Q: What does HSE06 give for ThSn₂Se₄ [I4̄2d]?
A: The calculated energy gap is 1.4 eV.

Q: What does r2SCAN+rVV10 give for CaAu₆P₂ [I4/mmm]?
A: The calculated energy gap is 0.0 eV.

Task: estimate the AM05 result for Cd2HgF6 [P-3m1] (-3% biaxial strain in the (0001) plane).
Answer: calculated energy gap 1.8 eV

Task: estimate the HSE06 result for Li₄Ca₃V₂N₆ [C2/m].
Answer: calculated energy gap 1.1 eV

Task: estimate the r2SCAN0 result for ZrGe₃O₈ [P2/c] (P2/c ordered phase, 25% dissimilar pairs).
Answer: calculated energy gap 5.7 eV

Task: estimate the HSE06 result for CsHfIO₆ [P4₁22].
Answer: calculated energy gap 2.3 eV

Task: estimate the HSE06@PBE result for GaBAsSb [R3m] (biaxial ε∥ = +2.4%, (0001) plane).
Answer: calculated energy gap 1.2 eV

Task: estimate the r2SCAN+rVV10 result for ZnGaAsTe [Pmm2].
Answer: calculated energy gap 1.0 eV

Task: estimate the GW (G0W0 from PBE) result for zincblende boron phosphide [F4̄3m] (uniaxial [111] strain of +0.75%).
Answer: calculated energy gap 1.9 eV
Experimentally, unstrained BP (F-43m) has a band gap of 2.0 eV (300 K).

Q: What does r2SCAN give for H-phase Ti₂AlC (biaxial ε∥ = +1.5%, (0001) plane)?
A: The calculated energy gap is 0.0 eV.
In the lab, unstrained Ti2AlC (MAX phase, P63/mmc) shows a band gap of 0 eV (a metal, no gap).

Q: What does HSE06 give for trigonal magnesium arsenide?
A: The calculated energy gap is 1.5 eV.
Measurements on Mg3As2 (cubic, Ia-3) find a band gap of 2.6 eV.

Q: What does GW (G0W0 from PBE) give for rocksalt strontium telluride [Fm3̄m] (-3% strain along [001], no Poisson relaxation)?
A: The calculated energy gap is 2.5 eV.
In the lab, unstrained SrTe (Fm-3m) shows a smallest direct gap of 3.6 eV (optical spectroscopy).

Task: estimate the DD-r2SCANH result for LiAl₇Si₂N₁₀ [P2₁].
Answer: calculated energy gap 6.4 eV

Task: estimate the HSE06 result for Li₂MoO₄ (dilithium molybdate) [I4̄].
Answer: calculated energy gap 6.0 eV

Task: estimate the r2SCAN result for KAlMo₂O₈ (potassium aluminum molybdate) [P3̄m1].
Answer: calculated energy gap 4.4 eV

Task: estimate the HSE06 result for InGe₂Se₂Br₃ [R3m].
Answer: calculated energy gap 1.9 eV